B$_{2}$NP (space group #156) was studied in LDA, where its minimum optical phonon frequency ω$_{min}$ at the Γ point (imaginary modes negative) equals 271.3 1/cm.
HgNb$_{2}$O$_{6}$ (space group #12) was studied in r²SCAN, where its density equals 6.52 g/cm3, its decomposition energy ΔE$_{d}$ (compound minus competing phases) equals 8 meV per atom and its E$_{coh}$ equals 5.72 eV/atom.
Eu2AgAlSn2 (space group P3m1) was studied in r²SCAN+rVV10, where its density equals 7.37 g/cm3, its decomposition energy ΔE$_{d}$ (compound minus competing phases) equals 17 meV per atom, its E$_{coh}$ equals 3.70 eV/atom and its electronic density of states at the Fermi level N(E$_{F}$) equals 0.27 per eV per atom.
Within r²SCAN, BaLu$_{2}$O$_{4}$ (space group #63) is found to have a density of 8.65 g/cm3, a decomposition energy ΔE$_{d}$ (compound minus competing phases) of 45 meV per atom and an E$_{coh}$ of 6.64 eV/atom.
A neutral cobalt-on-germanium antisite defect in Co$_{4}$GeSi$_{3}$ (space group #146) (supercell of 32 atoms) was studied in GGA-PBE, where its total spin moment m$_{s}$ of the cell equals 4.96 Bohr magnetons and its largest local spin magnetic moment μ$_{spin}$ equals 1.786 Bohr magnetons.
TiGa$_{2}$ (space group #139) (in the TiAl$_{2}$ lattice) was studied in GGA-PBE, where its DOS near E$_{F}$ (about ±0.2 eV) equals 0.503 states/eV per atom and its Fermi-surface average of v$_{F}$ equals 4.480 10⁵ m/s.
fluorite-type NbH$_{2}$ was studied in GGA-PBE, where its cell volume per atom equals 7.9 Å³ per atom. In the lab, NbH2 (Fm-3m) shows a volume of 7.92 Å³/atom (diffraction).
Zr$_{2}$O$_{3}$(CNO)$_{2}$ (space group #2) was studied in r²SCAN+rVV10, where its cell volume per atom equals 16.0 Å³ per atom.
Within r²SCAN+U, Li$_{2}$NiMnO$_{4}$ (space group #12) is found to have a highest magnetic moment on any atom of 2.66 Bohr magnetons, a net magnetization of 0.00 T and an energy gain of the FM state over the most stable alternative spin configuration of -25 meV per magnetic atom.
Within r²SCAN, Ag$_{3}$Pd$_{3}$O$_{8}$ (space group #166) (remark: the magnetic order is undecided) is found to have a highest magnetic moment on any atom of 0.05 Bohr magnetons, a net magnetization of 0.04 T, a magnitude of the spin polarisation P at the Fermi energy of 36 % and an energy gain of the FM state over the most stable alternative spin configuration of 0.8 meV per magnetic atom.
Ta2WN3 (space group P-62m) was studied in MACE-MPA-0 (machine-learned potential), where its cell volume per atom equals 11.0 Å³ per atom.
Within r²SCAN, Li2CaGeO4 (space group I-42m) (+4.5% biaxial strain in the (001) plane) is found to have an elastic strain energy of 21.93 meV per atom and a mean in-plane stress σ$_{∥}$ (positive = tensile) of 7.531 GPa.
Within SevenNet-0 (machine-learned potential), ZrTaSi$_{2}$ (space group #166) (remark: doubtful: it relaxed to a cell whose proportions differ from the given one's by over 8%) is found to have a bulk elastic modulus of 149 GPa.
Within r²SCAN, Heusler ScNi$_{2}$Sn (space group #225) is found to have a density of 7.80 g/cm3, a decomposition energy ΔE$_{d}$ (compound minus competing phases) of 4 meV per atom, an E$_{coh}$ of 4.68 eV/atom and an electronic density of states at the Fermi level N(E$_{F}$) of 0.57 per eV per atom.
Within r²SCAN+rVV10, RbSnVO$_{4}$ (space group #143) is found to have a density of 3.81 g/cm3, a decomposition energy ΔE$_{d}$ (compound minus competing phases) of 68 meV per atom and an E$_{coh}$ of 5.15 eV/atom.
Within GGA-PBEsol, Au$_{2}$S (space group #224) is found to have a density of 9.858 g/cm3. When Au2S (Pn-3m) is measured, the density is 11 g/cm³ (cubic, 298 K).
CsGdS$_{2}$ (space group #166) was studied in r²SCAN+rVV10, where its ΔH$_{f}$ equals -2.14 eV/atom.
MnFeCoAs (space group #216) was studied in r²SCAN, where its highest magnetic moment on any atom equals 3.11 Bohr magnetons, its net magnetization equals 1.27 T, its magnitude of the spin polarisation P at the Fermi energy equals 99 % and its energy gain of the FM state over the most stable alternative spin configuration equals 105 meV per magnetic atom.
Within GGA-PBE, BiAsO$_{4}$ (space group #11) is found to have a density of 6.10 g/cm3, a decomposition energy ΔE$_{d}$ (compound minus competing phases) of -126 meV per atom and an E$_{coh}$ of 4.29 eV/atom. As measured, BiAsO4 (phase not stated) has a density of 7.14 g/cm³.
1T-VS2 (space group P-3m1) (on the lattice of CrS2) was studied in GGA-PBE, where its calculated band gap equals 0.00 eV.
Within r²SCAN, TaNbSi (space group #156) is found to have a bulk elastic modulus of 165 GPa.
Within r²SCAN, LiIr (space group #221) is found to have a ΔH$_{f}$ of 0.18 eV/atom.
Within HSE, TaCl (space group #176) is found to have a calculated band gap of 0.00 eV.
Within r²SCAN+rVV10, RbAu$_{3}$Te$_{2}$ (space group #164) is found to have a frequency of the lowest-lying optical mode of 20 1/cm, a highest optical phonon frequency for q → 0 including the nonanalytic term of 207 1/cm and a frequency of Rb vibrating in phase with its periodic images of 60 1/cm.